First-principles data

DFT (PBEsol) predicts that HgB₄O₇ in Cmcm has a polycrystalline transverse sound velocity of 4.172 km s⁻¹ and a Debye temperature derived from elastic moduli of 682.8 K.
r²SCAN+rVV10 predicts that LaIrGe in P4/nmm has a ρ of 10.27 g/cm3, an energy relative to competing phases of 53 meV per atom and an atomization energy per atom of 6.16 eV atom⁻¹.
r²SCAN with HSE06 band edges gives a nitrogen-for-oxygen substitution in V₂Te₂O₉ in P2₁/c (Wyckoff 4e, fractional coordinates (0.19, 0.64, 0.95), defect formation energy minimized over allowed chemical potentials) a formation energy at the VBM for charge state +3 of -0.55 eV, a formation energy at the VBM for charge state +2 of 0.54 eV, a formation energy at the VBM for charge state 0 of 4.29 eV and a formation energy at the VBM for charge state -1 of 5.61 eV.
DFT (r2SCAN) gives the 121Sb Mössbauer effect in Rh₃Sb₂Te₂ in P2₁/c a Sb Mössbauer isomer shift with respect to InSb of -0.12 mm/s, a Sb Mössbauer quadrupole coupling constant e²qQ of -11.74 mm/s, an EFG tensor eigenvalue Vzz for Sb of 26.8 ×10²¹ V/m² and a ηQ(Sb) of 0.22.
DFT (r2SCAN) gives delafossite CuGaO₂ a first-order pressure coefficient of the electronic gap of 26.3 meV/GPa, a calculated band-gap deformation potential dE_g/d ln V of -4.38 eV, a calculated hydrostatic deformation potential of the lowest direct gap (dE/d ln V) of -5.40 eV and an incompressibility K of 167 GPa. In the lab, it shows a bulk modulus of 202 GPa (delafossite, powder).
r²SCAN+rVV10 predicts that C₁₆H₁₇NSi in P2₁/m has an E_above_hull of 168 meV per atom, an atomization energy per atom of 4.99 eV atom⁻¹ and a ρ of 1.29 g/cm3.
r²SCAN with spin–orbit coupling gives holes in CsSnSe₃ in P1̄ (remark: The undoped crystal's own electrons and holes change the coefficient by 10 μV/K or more up to 10¹⁸ per cm³ at 900 K, and the second set's often at heavier doping and lower temperature too. Those values hang on the gap, and on giving electrons and holes the same relaxation time. r2SCAN usually makes a gap too narrow. HSE06 gives these bands a gap of 1.89 eV) a peak τ-scaled power factor σS²/τ at 300 K of 7.4 ×10¹⁰ W/(m K² s), a peak τ-scaled power factor σS²/τ at 600 K of 15 ×10¹⁰ W/(m K² s) and a peak τ-scaled power factor σS²/τ at 900 K of 18 ×10¹⁰ W/(m K² s).
DFT (r2SCAN) predicts that Na2LaYO4 in P2/m has an electron effective mass along [010] of 0.59 m_0, an electron effective mass at 10° from the c axis of 0.75 m_0 and an electron effective mass at 10° from the normal to the bc plane of 0.93 m_0.